Simulation summary

HISS predicts that Zr4AgGa in I422 (-0.8% uniaxial strain along [100]) has a calculated band gap of 0.0 eV.

r2SCAN+rVV10 gives Cs3Sr2PaS6 in C2/m an electrons per atom (filled shells, Cs 5p) of 6.0, a band centre from the valence band top (filled shells, Cs 5p) of -7.67 eV, an electrons per atom (filled shells, Pa 6d) of 2.8, an electrons per atom (filled shells, Pa 5f) of 1.6, a band centre from the valence band top (filled shells, Pa 5f) of -0.61 eV and an electrons per atom (filled shells, S 3p) of 5.0.

r²SCAN gives Y6As3PS2 in C2/m a unscreened plasma energy of free electrons of 4.29 eV, a least unscreened plasma energy over polarisations of 4.23 eV, a lowest plasmon of 1.41 eV, a width of clear window above plasmon of 0.27 eV, a sunlight absorbed by an opaque piece of 59 % and a daylight through a 10 nm film of 61 %.

r²SCAN gives MnRu3Si8 in C2/m a largest atomic moment of 1.43 μB, a magnetisation of 0.00 T and a lead of parallel spins over the best other order of -8 meV per magnetic atom.

r²SCAN predicts that MgNi2P in Pnma has a nearest neighbours (Ni–P) of 2.23 Å and a nearest neighbours (Mg–P) of 2.59 Å.

r²SCAN predicts that LiPF6 in R-3 has a hole mass (in the ab plane) of 27 m_e and a hole mass (along c) of 28 m_e.

r²SCAN predicts that MnS2 in Pnnm has a plasma frequency of 3.05 eV, a rms Fermi velocity of 5.12 ×10⁵ m/s, a resistivity times mean free path of 28.3 ×10⁻¹⁶ Ω m², a lowest plasma frequency of 2.41 eV, a highest plasma frequency of 3.48 eV and a resistivity times mean free path along best axis of 22.2 ×10⁻¹⁶ Ω m².

r2SCAN shifted to the HSE06 gap predicts that Li2TlTaS4 in I-42m has an onset of direct absorption at 1 per μm of 2.83 eV, a calculated onset above band gap of 0.00 eV, an onset of direct absorption at 10 per μm of 2.95 eV, a direct absorption at 589 nm of 0.00 per μm and an efficiency of an ideal solar cell 0.5 μm thick by direct absorption of 6.6 %.

r2SCAN+rVV10 predicts that RbSbS3 in P21 has an energy above hull of 40 meV/atom, a cohesive energy of 3.23 eV/atom, a density of 3.44 g/cm³ and a formation energy with spin-orbit coupling of -0.658 eV/atom.

AFQMC on cohesion (against r2SCAN) gives BaSrZr2O6 in I-42m a correction by AFQMC to the cohesive energy of 0.07 eV per atom.

r²SCAN predicts that inverse perovskite Pr3InN has a shear modulus of 54 GPa and a Young's modulus of 131 GPa.

HSE06+D3 predicts that BiCuOSe in P4/nmm has an isotropic shear modulus of 46.9 GPa, an isotropic Young's modulus of 122 GPa, an isotropic Poisson's ratio of 0.297, an elastic constant C11 of 176 GPa, an elastic constant C12 of 80.4 GPa and an elastic constant C13 of 71.6 GPa. In experiments on it, the Young's modulus is 76.5 GPa (tetragonal, ZrSiCuAs type) and the Poisson's ratio is 0.25 (298 K).

r2SCAN+rVV10 with HSE06 band edges predicts that trigonal Se(10-10) grown on trigonal AlPO4(0001) has a valence offset (film less substrate) of 2.03 eV and a conduction offset (film less substrate) of -4.24 eV.

r²SCAN predicts that Cs4PaO2(CO3)3 in C2/c has a net magnetic moment of 0.1 μB per atom.

PET-MAD-S 1.6 (machine-learned potential) gives IrPTe in P213 a shear modulus (Hill average) of 100.3 GPa, a Young's modulus (Hill average) of 244.6 GPa, an elastic constant C11 of 308.9 GPa, an elastic constant C12 of 63.15 GPa, an elastic constant C44 of 87.57 GPa and a Poisson's ratio (Hill average) of 0.219.

r²SCAN gives Y7Co2Te2 in Imm2 a shear modulus of 33.9 GPa, a Young's modulus of 85.2 GPa, a Poisson ratio of 0.26, a density of 5.60 g/cm³, a hydrostatic bulk modulus of 58.4 GPa and a universal anisotropy index of 0.09.

r²SCAN gives MoPt2Ag in P4/mmm a nearest neighbours (Mo–Pt) of 2.72 Å and a nearest neighbours (Ag–Ag) of 2.80 Å.

r2SCAN+U gives MnUO4 in Imma (remark: without LO-TO splitting) a highest zone-center phonon frequency of 704 cm⁻¹.

r²SCAN predicts that LaB2C2 in P4/mbm has a states at the Fermi level of 0.18 per eV per atom.

HSE06+SOC predicts that electron carriers in SnS in P-1 has a highest power factor over relaxation time (with a coefficient of at least 100 microvolt per K, 300 K) of 4.2 ×10¹⁰ W/(m K² s), a highest power factor over relaxation time (with a coefficient of at least 100 microvolt per K, 600 K) of 14 ×10¹⁰ W/(m K² s) and a highest power factor over relaxation time (with a coefficient of at least 100 microvolt per K, 900 K) of 55 ×10¹⁰ W/(m K² s).

HSE06+D3 gives L12 ZrRh3 in Pm-3m an isotropic shear modulus of 153 GPa, an isotropic Young's modulus of 385 GPa, an isotropic Poisson's ratio of 0.259, an elastic constant C11 of 416 GPa, an elastic constant C12 of 192 GPa and an elastic constant C13 of 192 GPa.

r²SCAN predicts that MgCrON in P4/mmm has a quadrupole coupling size (Cr) of 52.6 MHz, a highest NQR line (Cr) of 26.3 MHz, a field gradient Vzz (O) of -9.31 ×10²¹ V/m², a field gradient's asymmetry (O) of 0.00, a quadrupole coupling size (O) of 5.76 MHz and a highest NQR line (O) of 1.73 MHz.

GFN1-xTB (tight binding) predicts that rock-salt PbSe has a volume of 26 Å³ per atom. When it is measured, the volume is 28.71 Å³/atom (diffraction).

r²SCAN gives Hf2ZrNi4Sb4 in I-42m a formation energy of -0.7 eV per atom.